Calculated properties

rhombohedral NaBiTi2O6 (NBT) (space group No. 146)
functional: HSE
theoretical band gap: 4.0 eV
observed: NaBiTi2O6 (alloy, R3c): band gap 3.26 eV (diffuse reflectance)

MgCr6P4 (space group P-6m2)
functional: r²SCAN
formation energy: -0.5 eV per atom

orthorhombic Pb2MnNpS5 (space group No. 36)
functional: r²SCAN
energy above hull: 28 meV/atom
cohesive energy: 4.26 eV/atom
density: 6.45 g/cm³
formation energy with spin-orbit coupling: -1.085 eV/atom

Sc6C2O2N (space group C2/m)
functional: r²SCAN
reflectance (450 nm): 30 %
reflectance (550 nm): 31 %
reflectance (633 nm): 29 %
reflectance (650 nm): 29 %

trigonal TaTiMoS6 (space group No. 156)
functional: mBEEF
theoretical band gap: 0.0 eV

Pd(AsF6)2 (space group P-1)
functional: r2SCAN+rVV10
bulk modulus: 21 GPa

tetragonal SrCrF4 (space group No. 140)
functional: r2SCAN+U
nearest neighbours (Cr–F): 1.97 Å
nearest neighbours (Sr–F): 2.49 Å

trigonal KCaScCl6 (space group No. 163)
functional: r2SCAN+rVV10
electron effective mass: 33.00 electron masses

P-3m1 MgAl2C2(0001) on Fm-3m PoO2(111)
functional: r2SCAN+rVV10
work of separation: 1.23 J/m²
shortest distance across: 1.88 Å

tetragonal MnFeSe2 (space group No. 115)
functional: PBEsol+DMFT
largest lasting moment of a d shell in the paramagnet: 2.707 μB
largest instantaneous moment of a d shell: 3.141 μB

RuZn2Si (space group P63/mmc)
functional: r²SCAN
electrons per atom (filled shells, Ru 4d): 7.9
band centre from the Fermi level (filled shells, Ru 4d): -2.65 eV
electrons per atom (filled shells, Zn 3d): 10
band centre from the Fermi level (filled shells, Zn 3d): -7.24 eV
electrons per atom (filled shells, Si 3p): 3.0
band centre from the Fermi level (filled shells, Si 3p): -3.90 eV

hexagonal CaAgGa (space group No. 187)
functional: r²SCAN
states at the Fermi level: 0.46 per eV per atom

(111)-oriented CsCl-type LiHg surface (space group No. 221), outermost layer half a layer of Hg, subsurface Li
functional: r²SCAN
work function: 3.5 eV

BaSr2Zn2 (space group C2/c)
functional: r²SCAN
cohesive energy: 1.83 eV/atom
density: 3.76 g/cm³

tetragonal Ba3Sr12Mg (space group No. 123)
functional: r²SCAN
magnetic moment: 0.0 μB per atom

orthorhombic Zn3V2O8 (trizinc divanadate) (space group No. 64), hole carriers
functional: HSE06+SOC
highest power factor over relaxation time (with a coefficient of at least 100 microvolt per K, 300 K): 8.1 ×10¹⁰ W/(m K² s)